## CuSnVS₄ (Imma, #74)
r²SCAN results
largest sphere-integrated spin magnetic moment: 1.72 μ_B
energy of the lowest competing magnetic order relative to the lowest altermagnetic order: -15 meV per magnetic atom

## CrNiAl₂ (P4/mmm, #123)
r²SCAN results
largest sphere-integrated spin magnetic moment: 2.67 μ_B

## Cr₂P₃ (C2/m, #12)
r²SCAN results
largest sphere-integrated spin magnetic moment: 2.25 μ_B

## Mn2GaC (R-3m)
r²SCAN results
largest sphere-integrated spin magnetic moment: 2.35 μ_B
measured: Mn2GaC (P63/mmc): ordered moment 1.51 μB (film, 150 nm, for Mn, 300 K, neutron diffraction)